Computed values

## Ag2PSe5 (P1)
r2SCAN+rVV10 results
modulus of rigidity (G): 13.1 GPa
Young's modulus: 34.2 GPa
Poisson ratio: 0.31
calculated density: 5.43 g cm⁻³
bulk modulus: 26.7 GPa
universal anisotropy factor A_U: 1.2

## Li2In2GeS6 (Cc)
RPBE results
cell length a: 12.609 Å
b-axis lattice constant: 7.408 Å
lattice parameter c: 12.555 Å
lattice angle β: 109.58 degrees
experimental value: a = 12.165, b = 7.084, c = 12.131 Å (single crystal, 296 K, single-crystal diffraction, on the paper's own axes)

## La3TcO7 (lanthanum technetium oxide) (Cmcm)
r2SCAN shifted to the HSE06 gap results
long-wavelength index of refraction: 2.27
optical dielectric constant: 5.13
index of refraction at 589 nm: 2.12
long-wavelength Δn: 0.077
Δn(589 nm): 0.388
direct absorption edge (α = 1 μm⁻¹): 1.72 eV

## NbVSb4 (niobium vanadium antimonide) (Cm)
TM results
density of electronic states g(E) within roughly 0.4 eV on either side of the Fermi level: 0.356 states/eV per atom